crystal & symmetry & case & functional & remark & result & expt. \\
\hline
LiBa2AgBi2 & P-6m2 & - & DFT-LDA & - & energy of formation -0.8 eV/atom & - \\
C18H12N2O6 & P-1, #2 & - & r2SCAN+rVV10 shifted to the HSE06 gap & - & refractive index at long wavelengths 1.88; electronic permittivity 3.53; refractive index at 589 nm 1.99; birefringence at long wavelengths 0.531; birefringence at 589 nm 0.695; Abbe number 8.6 & - \\
La2N & R-3m, #166 & - & r2SCAN+rVV10 & - & states at the Fermi level 0.32 per eV per atom & - \\
CsGdS2 & P63/mmc & - & MACE-MPA-0 (machine-learned potential) & - & energy of formation -1.8 eV/atom & - \\
UNi2Al3 & P6/mmm & - & r2SCAN meta-GGA & - & elastic constant (C11) 232 GPa; elastic constant (C12) 66.7 GPa; elastic constant (C13) 68.0 GPa; elastic constant (C33) 266 GPa; elastic constant (C44) 97.8 GPa & - \\
AgF11Pt2 & I4/mcm, #140 & - & r2SCAN meta-GGA & - & net moment 0.1 μB/atom & - \\
GeKPuS3 & P21/m, #11 & - & r2SCAN+rVV10 & - & electron mass (along b) 0.68 m_e; electron mass (along a) 15 m_e; electron mass (normal to the ab plane) 47 m_e & - \\
H5K2Ni & P4/mmm, #123 & (201) surface plane, spin polarisation off & r2SCAN meta-GGA & - & surface energy 0.2 J/m2 & - \\
C4Nb3Ta & Cmmm, #65 & - & r2SCAN meta-GGA & - & elastic constant (C44) 185 GPa; elastic constant (C55) 282 GPa; elastic constant (C66) 185 GPa & - \\
CsK2NiF6 & P-1 & - & PBE+U & - & volume 21 Å³/atom & - \\
COZr6 & R32, #155 & (10-11) surface plane, terminated by a half-occupied layer of Zr, with C, Zr, Zr and Zr beneath & r2SCAN meta-GGA & - & work function 3.2 eV & - \\
InBrCl2 & P1 & - & r2SCAN+D3(BJ) & - & lowest optical phonon at the zone centre (negative if imaginary) 61.94 cm⁻¹ & - \\
GeMnPt5 & P4/mmm, #123 & - & r2SCAN meta-GGA & - & net moment 0.6 μB/atom & - \\
AgZrSnS4 & Imma & - & r2SCAN meta-GGA & metallic, and in good metals electrons carry most of the heat & bulk over shear modulus 3.08; longitudinal sound speed 4.54 km/s; transverse sound speed 2.16 km/s; mean sound speed 2.43 km/s; Debye temperature 254 K; minimum lattice thermal conductivity 0.61 W/(m K) & - \\
Br2ClPr & P21/m, #11 & - & r2SCAN+rVV10 & - & electron density of states mass 1.2 m_e; effective density of conduction states at 300 K 3.4e+19 per cm³; distance to the next conduction band 0.17 eV; hole mass 2.3 m_e; hole density of states mass 3.0 m_e; effective density of valence states at 300 K 1.3e+20 per cm³ & - \\
GaO3Sc & C2/m, #12 & - & r2SCAN, without spin-orbit coupling, over all directions & - & mean electron mass 0.49 m_e & - \\
suanite (B2Mg2O5) & - & - & r2SCAN shifted to the HSE06 gap & - & refractive index at 589 nm (along b) 1.59; refractive index at 589 nm (at 30° from a) 1.63; refractive index at 589 nm (at 45° from c) 1.66 & refractive index 1.639 (suanite, at 589 nm, biaxial crystal) \\
Bi2S4Sn & R-3m, #166 & Sb_Sn center & a hydrogen-like model (on r2SCAN+rVV10's band mass) & a hydrogen-like estimate & defect's donor level by HSE06, below the conduction-band bottom 0.00 eV; defect's deepest level by HSE06, from the nearer band edge 0.00 eV & - \\
CuHg2GaS4 & I-4 & - & r2SCAN meta-GGA & - & net moment 0.0 μB/atom & - \\
Fe3Sb & Fm-3m, #225 & - & r2SCAN meta-GGA & - & net spin moment (with spin-orbit coupling) 7.25 μB per formula unit & - \\
AgSnGeO5 & C2/c & - & r2SCAN and HSE06 & has imaginary modes & electronic permittivity 4.59; refractive index 2.14; birefringence 0.401; reflectance below the gap 0.132; electronic polarisability 13.1 Å³ per formula unit; highest polar longitudinal frequency 851 cm-1 & - \\
HfLa2Se5 & Pnma, #62 & at T = 600 K & r2SCAN meta-GGA & - & frequency below which heat is carried (50%) 37 cm-1; frequency below which heat is carried (90%) 113 cm-1 & - \\
K6V3Cl14 & P3 & - & r2SCAN+U+rVV10 & - & magnetisation 0.13 T & - \\
Ca6Ag2In & Immm & - & r2SCAN meta-GGA & - & resistivity times mean free path along worst axis 52.7 ×10⁻¹⁶ Ω m² & - \\
Hf4In5Rh2 & P2/m, #10 & - & r2SCAN meta-GGA & - & states at the Fermi level per eV per atom of its element (Hf 5d) 0.54; states at the Fermi level per eV per atom of its element (Rh 4d) 0.33; states at the Fermi level per eV per atom of its element (In 5s) 0.025; states at the Fermi level per eV per atom of its element (In 5p) 0.19 & - \\
melt-quenched amorphous Ge0.1As0.35Te0.192Se0.358 & - & - & r2SCAN+D3 & a learned potential made the glass & formation energy -0.005 eV/atom & - \\
F-43m boron phosphide (110) covered by F-43m gallium phosphide (110) & - & - & r2SCAN+rVV10 & - & work of separation 1.83 J/m²; shortest distance across 1.94 Å; interface dipole -0.71 eV & - \\
AgCoO4Pt & Imma, #74 & (001) surface plane, terminated by a half-occupied layer of Ag, with 2 O beneath, from the bulk band edges & r2SCAN+U & - & surface ionization energy 5.6 eV & - \\
Cl2Zn & - & two-dimensional crystal & PBEsol+U & without LO-TO splitting & top optical phonon 279 cm-1 & - \\
RaUO3 & Imma & - & r2SCAN+U & - & field gradient Vzz (Ra) -11.2 ×10²¹ V/m²; field gradient's asymmetry (Ra) 0.76 & - \\
N3Sc2Ti2 & C2/m, #12 & - & r2SCAN meta-GGA & - & width of the hyperbolic range of photon energy 0.00 eV; chroma C* 7; lightness L* 74; redness a* -5; yellowness b* 5; least plasma energy over polarisations 2.19 eV & - \\
Cr3Si-type Nb3Pt & - & - & r2SCAN+SOC & - & volume 17 Å³/atom & volume 16.96 Å³/atom (diffraction) \\